DFT results

- monoclinic Ge₃As₂P [C2/m, monoclinic]: r2SCAN+rVV10 E_hull 5 meV per atom, cohesion energy 3.68 eV atom⁻¹, density 4.82 g cm⁻³
- tetragonal CuPt₂B₂ [I4/mmm, tetragonal]: r2SCAN meta-GGA average net Bader charge per Pt atom -0.75 e, average net Bader charge per Cu atom 0.22 e, average net Bader charge per B atom 0.64 e
- cubic SnPr₃ [Pm3̄m, cubic]: r2SCAN meta-GGA atomic volume 31.1 Å^3/atom; vs measured: volume 31.06 Å³/atom (diffraction)
- orthorhombic InCuY₂S₄ [Cmcm, orthorhombic], conduction electrons: r2SCAN + spin-orbit coupling (remark: The undoped crystal's own electrons and holes change the coefficient by 10 μV/K or more up to 10¹⁸ per cm³ at 900 K, and the second set's often at heavier doping and lower temperature too. Those values hang on the gap, and on giving electrons and holes the same relaxation time. r2SCAN usually makes a gap too narrow. HSE06 gives these bands a gap of 1.35 eV) thermopower at 600 K for a doping level of 1e+18 cm⁻³ -596 uV/K, thermopower at 600 K for a doping level of 1e+19 cm⁻³ -399 uV/K, thermopower at 600 K for a doping level of 1e+20 cm⁻³ -210 uV/K, thermopower at 600 K for a doping level of 1e+21 cm⁻³ -54 uV/K
- rhombohedral Pt₇Sr₃B₂ [R3̄m, rhombohedral]: r2SCAN meta-GGA density of states at the Fermi level 0.18 per eV per atom
- TaV3Te8 [R-3m], sheet, 2 layers: rev-vdW-DF2 (remark: doubtful: the cells may differ in a second way, such as a distortion that only some of them made, so their differences needn't come from the stated change) cleavage energy E_cl 0.30 J/m^2
- Li4PTe [P-1]: HSE06 hybrid DFT calculated band gap 2.34 eV
- triple perovskite barium cobalt tantalate, at 600 K: r2SCAN+U third-order force as a percentage of the second-order force for classical thermal displacements 21, percentage share of four-phonon interactions in the scattering of heat-conducting phonons 11, percent of lattice heat conduction due to interband phonon tunneling 20
- rhombohedral InCe₃Rb₄Se₈ [R3̄m, rhombohedral]: r2SCAN+rVV10 Ce magnetic moment 0.97 μB
- Ni3WB4 [Cm]: r2SCAN meta-GGA density of states within about 0.4 eV of the Fermi energy 0.397 states/eV per atom, ω_max(Γ) of the simulation cell 776.1 cm⁻¹, mixing enthalpy with respect to Cmcm WB and Cmcm NiB 98.81 meV per atom
- cubic TlTe₂O₆ [Fd3̄m, cubic]: HSE06 hybrid DFT calculated band gap 0.00 eV
- tetragonal TiScO [P4/nmm, tetragonal]: r2SCAN meta-GGA d ln μ/d ln V of the magnetic moment μ 2.24, bulk modulus 147 GPa
- triclinic C₁₀H₁₃BrO₄S [P1̄, triclinic]: r2SCAN+rVV10 electron effective mass at 4° from the normal to the ac plane 12 m_e, effective mass m_n* for electrons 19° away from [101̄] 39 m_e
- LaCo2As2 [P4/nmm]: r2SCAN meta-GGA interband part of Im ε(ω) at a photon energy of 3 eV 11, interband part of Im ε(ω) at a photon energy of 5 eV 9.8
- TaCr2 [Fd-3m]: PBEsol + spin-orbit coupling resistivity ρ at 300 K 52.0 μΩ·cm
- Ti3Zn2In [Cmmm]: HSE06 hybrid DFT (remark: without LO-TO splitting) highest Γ-point phonon frequency 259 cm⁻¹
- Ta0.75Nb0.25ON [P21/c], random alloy: HSE06 hybrid DFT calculated band gap including spin-orbit coupling 2.97 eV, calculated lowest direct bandgap 3.20 eV, calculated band-gap bowing 0.38 eV
- orthorhombic Al₁₁Sr₃ [Immm, orthorhombic]: r2SCAN meta-GGA width of the energy range where the principal components of Re ε differ in sign 0.00 eV, average interband ε₂ between 800 and 2500 nm 44
- orthorhombic CoFeZr₆ [Amm2, orthorhombic]: r2SCAN meta-GGA 44 component of the elastic stiffness tensor in Voigt notation 40.5 GPa, 55 component of the elastic stiffness tensor in Voigt notation 32.3 GPa, 66 component of the elastic stiffness tensor in Voigt notation 42.2 GPa
- triclinic Ca₂V₂O₇(101) covered by fcc Al(110), fit 3: r2SCAN+rVV10 shortest distance across the interface 1.80 Å, interfacial dipole 0.685 eV
- cubic CoMoNbTi [F4̄3m, cubic]: r2SCAN meta-GGA plasma energy 3.95 eV, √⟨v_F²⟩ 4.71 ×10⁵ m/s, λ × ρ_0 15.8 ×10⁻¹⁶ Ω m²
- monoclinic TlRbO [C2/m, monoclinic]: r2SCAN+rVV10 average net Bader charge per Rb atom 0.78 e, average net Bader charge per Tl atom 0.46 e, average net Bader charge per O atom -1.24 e
- trigonal ErH₃ (erbium(III) hydride) [P3̄c1, trigonal]: r2SCAN + spin-orbit coupling (remark: The undoped crystal's own electrons and holes change the coefficient by 10 μV/K or more up to 10¹⁹ per cm³ at 300 K, up to 10²⁰ at 600 K and up to 10²⁰ at 900 K, and the second set's often at heavier doping and lower temperature too. Those values hang on the gap, and on giving electrons and holes the same relaxation time. r2SCAN can close a real gap. In the DFT code and without spin-orbit coupling, HSE06 gives these bands a gap of 0.15 eV) intrinsic thermopower at 300 K 6 uV/K, intrinsic thermopower at 600 K 9 uV/K, intrinsic thermopower at 900 K 10 uV/K
- orthorhombic ScMgYS₄ [Imma, orthorhombic]: r2SCAN meta-GGA static dielectric constant ε_0 13.1
- Cs2KAlBi2 [Ibam]: r2SCAN + spin-orbit coupling spin-orbit-induced spin splitting in the valence band 0.00 meV, valence-band linear Rashba/Dresselhaus spin-splitting coefficient 0.00 eV Å, spin splitting of the conduction band 0.00 meV, spin-splitting parameter α of the conduction band 0.00 eV Å
- BiGa2AlSe6 [C2/c]: r2SCAN+rVV10 Al 3p orbital occupancy per atom 1.7, Se 4p orbital occupancy per atom 4.5, normalized first moment of the occupied Se 4p projected density of states about the VBM -2.17 eV
- tetragonal ZnF₂(100) covered by bcc Mo(110), fit 3: r2SCAN+rVV10 shortest distance across the interface 2.10 Å, interfacial dipole -1.26 eV
- monoclinic ZnMg₃Ca₆ [P2₁/m, monoclinic]: r2SCAN meta-GGA electric field gradient (EFG) V_zz at zinc nuclei -1.24 ×10²¹ V/m², η of the EFG at Zn 0.45, magnitude of the Zn quadrupole coupling constant 3.67 MHz, position of the highest-frequency peak in the zinc NQR spectrum 1.06 MHz
- tetragonal Ga₃PtLa [I4̄m2, tetragonal]: r2SCAN meta-GGA resistivity–mean free path product along the worst axis 15.1 ×10⁻¹⁶ Ω m²
- RhBi2 [P-1], holes: HSE06 + spin-orbit coupling thermopower at 600 K for a doping level of 1e+18 cm⁻³ 8 uV/K, thermopower at 600 K for a doping level of 1e+19 cm⁻³ 8 uV/K, thermopower at 600 K for a doping level of 1e+20 cm⁻³ 13 uV/K, thermopower at 600 K for a doping level of 1e+21 cm⁻³ 35 uV/K
- orthorhombic PbKCl₃ [Cmcm, orthorhombic]: r2SCAN + spin-orbit coupling spin-orbit-induced spin splitting in the valence band 0.00 meV, valence-band linear Rashba/Dresselhaus spin-splitting coefficient 0.00 eV Å, spin splitting of the conduction band 0.00 meV, spin-splitting parameter α of the conduction band 0.00 eV Å
- monoclinic TaInTe₄ [P2/c, monoclinic]: r2SCAN meta-GGA ΔE_f -0.25 eV atom⁻¹